What is the electron affinity of hafnium (Hf)? It is 0.18 eV.

The electron affinity of barium (Ba) is 0.14 eV.

The element lithium (Li) has an electron affinity of 0.62 eV.

The electron affinity of radon (Rn) is not positive, as its atom forms no stable anion.

Tables give the electron affinity of rhodium (Rh) as 1.14 eV.

What is the electron affinity of copper (Cu)? It is 1.24 eV.